Computed values

crystal  symmetry  system  theory  remark  result  experiment
NiMnP2O7  #5  (20-1) surface, O termination above O, a half-occupied layer of NiMnP2O2 and O, from the bulk band edges  HSE06 hybrid DFT  -  surface ionisation energy 8.2 eV  -
ordered Cu3Ga0.75Al0.25  #123  -  r2SCAN meta-GGA  metallic, and in good metals electrons carry most of the heat  K/G 3.18; longitudinal wave velocity 4.99 km s⁻¹; shear wave velocity 2.35 km s⁻¹; average sound speed v_avg 2.64 km s⁻¹; Debye temperature 342 K; minimum lattice thermal conductivity κ_min 1.0 W/m·K  -
BaScAsH2  #63  -  r2SCAN meta-GGA  -  main component Vzz of the EFG tensor at H 0.32 ×10²¹ V/m²; ηQ(H) 0.05; abs(CQ) for H 0.022 MHz; maximum hydrogen nuclear quadrupole resonance (NQR) frequency 0.017 MHz  -
ordered K0.5Na0.5InAs  #11  SL with (m, n) = (2, 2)  DFT-LDA  doubtful: it includes the strain energy of another functional's geometry  E_form -0.4 eV/atom  -
Ni3RhAl6  #38  -  DFT-LDA  doubtful: it includes the strain energy of another functional's geometry  energy of mixing ΔE_mix (reference states: Ni2Al3 and Rh2Al3, both in space group I4/mmm) 11.81 meV/atom  -
ScHfCu2  #123  -  r2SCAN meta-GGA  -  mean atomic volume 17 A^3/atom  -
Rb3LiMn2Br9  #164  -  r²SCAN+U+rVV10  -  calculated band gap 0.0 eV  -
V4FeRu5  #123  -  r2SCAN meta-GGA  -  V-3d N(EF) per eV per V atom 1.31; Fe-3d N(EF) per eV per Fe atom 0.85; Ru-4d N(EF) per eV per Ru atom 0.47  -
HgTi2Br6  C2/m  -  r²SCAN+U+rVV10  -  energy above the ground-state hull 83 meV/atom; ρ 4.04 g/cm^3; SOC-corrected formation energy -1.176 eV/atom  -
LaCoGe3  #107  ε_biax = +1% in the (001) plane  DFT (PBEsol)  -  density of electronic states g(E) within roughly 0.2 eV on either side of the Fermi level 0.393 states/eV per atom; energy relative to the unstrained structure 2.256 meV/atom; half-trace of the in-plane stress tensor (compression negative) 2.006 GPa  -
Ag2CdGeTeSe3  #8  hydrogen interstitial, growth conditions most conducive to defect formation  r²SCAN+rVV10 with HSE06 band edges  -  formation energy at the VBM for charge state +1 0.96 eV; formation energy at the VBM for charge state 0 1.64 eV; formation energy at the VBM for charge state -1 2.48 eV  -
Ba2Sr2La2Cu6O13  #42  -  r2SCAN meta-GGA  -  electron effective mass for density of states calculations 1.4 m0; Nc at 300 K 4e+19 per cm³; gap to the next-higher conduction band in the same spin channel 0.11 eV; hole effective mass mp* 0.96 m0; hole density-of-states effective mass 2.7 m0; hole effective density of states (Nv) at 300 K 1.1e+20 per cm³  -
BiSc3S2Te4  R3m  -  rVV10  -  effective mass of electrons 0.80 m0  -
BaAgZnBi2  #119  -  r²SCAN+rVV10  -  abs(CQ) for Bi 344 MHz; maximum bismuth nuclear quadrupole resonance (NQR) frequency 55.7 MHz  -
NaBrO2  #14  -  r2SCAN meta-GGA  -  C44 20.2 GPa; C55 8.2 GPa; C66 6.7 GPa; C15 -1.4 GPa; C25 2.7 GPa; C35 -0.9 GPa  -
Y3Cu2Al4  #12  -  r2SCAN meta-GGA  -  Drude plasma energy ħΩ_p 3.21 eV; rms band velocity at the Fermi level 4.39 ×10⁵ m/s; electrical resistivity times electron MFP 22.3 ×10⁻¹⁶ Ω m²; lowest free-carrier plasma energy 2.71 eV; largest principal plasma frequency 3.82 eV; electrical resistivity times electron mean free path (ρ·λ) for transport along the best axis 16.3 ×10⁻¹⁶ Ω m²  -
zircon-type ZrSiO4  -  native silicon interstitial  DD-RSH-CAM  further charges may be stable  (2−/4−) CTL above the VBM 7.07 eV; (2−/4−) CTL below the CBM 0.95 eV  -
Zr3Fe2CoSn3  P-62m  double counting: fixed, bands: pbesol, kelvin: 600  PBEsol+DMFT at 600 K with a fixed double counting, paramagnetic  -  DMFT bandgap Eg in the PM phase 0.0 eV; mass enhancement m*/m from DFT+DMFT 1.79; γ_DMFT per f.u. 29.8 mJ/(mol K²); largest long-lived local moment along one axis in paramagnetic DMFT 0.73 μ_B; highest DMFT-calculated instantaneous local moment along the quantization axis 1.92 μ_B  -
Sr2PO3N  #62  (010) surface, O termination above Sr2PON  r2SCAN meta-GGA  -  calculated forbidden gap width at the crystal surface 3.24 eV  -
orthorhombic LaYO3  Pnma  face: (1 0 1)  r²SCAN+rVV10  -  γ_(101) for the most stable termination 1.41 J/m2  -
C10H8ClN  #29  -  r²SCAN+rVV10  -  main component Vzz of the EFG tensor at N -9.20 ×10²¹ V/m²; ηQ(N) 0.15; abs(CQ) for N 4.55 MHz; maximum nitrogen nuclear quadrupole resonance (NQR) frequency 3.58 MHz; main component Vzz of the EFG tensor at Cl 35.2 ×10²¹ V/m²; ηQ(Cl) 0.15  -
CsV3O6(TeO3)2  #173  -  r2SCAN meta-GGA  -  bulk elastic modulus 46 GPa  -
Y5ZnGa2  #140  -  r2SCAN meta-GGA  -  ε2^inter(0.5 eV) 66; ε2^inter(0.75 eV) 52; ε2^inter(1 eV) 39; ε2^inter(1.25 eV) 31; ε2^inter(1.5 eV) 25; ε2^inter(2 eV) 9.5  -
Fe3Cr2Sb(PO4)6  #1  121Sb Mössbauer parameters  r2SCAN meta-GGA  -  Sb isomer shift relative to InSb 9.33 mm/s; Sb quadrupole coupling constant 1.87 mm/s; main component Vzz of the EFG tensor at Sb -4.26 ×10²¹ V/m²; ηQ(Sb) 0.38  -
GeNb2O6  #9  at a temperature of 600 K  r2SCAN meta-GGA  -  cubic anharmonic force as a percentage of the harmonic force at classical thermal displacements 20; percent of heat-carrying phonon scattering due to four-phonon processes 9; percent of lattice heat conduction due to interband phonon tunneling 32  -
AgYS2O8  #12  -  MACE-MPA-0 (machine-learned potential)  doubtful: it relaxed to a cell whose proportions differ from the given one's by over 8%  E_form -1.9 eV/atom  -
Li2Mg3Si2  #160  (01-12) surface  r2SCAN meta-GGA  -  surface energy 0.7 J/m2  -
tetragonal LaOF  P4/nmm  (201) surface  r2SCAN meta-GGA  -  surface energy 0.8 J/m2  -
AgCl2F2  #127  -  r²SCAN+rVV10 shifted to the HSE06 gap  -  calculated onset energy in excess of the band gap Eg 0.36 eV; lowest photon energy with direct absorption coefficient α_dir ≥ 10 μm⁻¹ 2.44 eV; α_dir(589 nm) 0.00 per μm; ideal solar cell efficiency for a 0.5 μm thick absorber with direct absorption only 11.8 %  -
Nb3W5  #5  -  DFT (PBEsol)  -  bulk elastic modulus 268 GPa  -
rutile CrO2  -  -  r²SCAN+U  -  mean atomic volume 9 A^3/atom  volume = 9.50 Å³/atom (diffraction)
IrPt2Ag  #166  -  r2SCAN meta-GGA  -  color coordinate L* 87; CIELAB red-green coordinate a* -1; yellowness (b*) 3; CIELAB chroma 3  -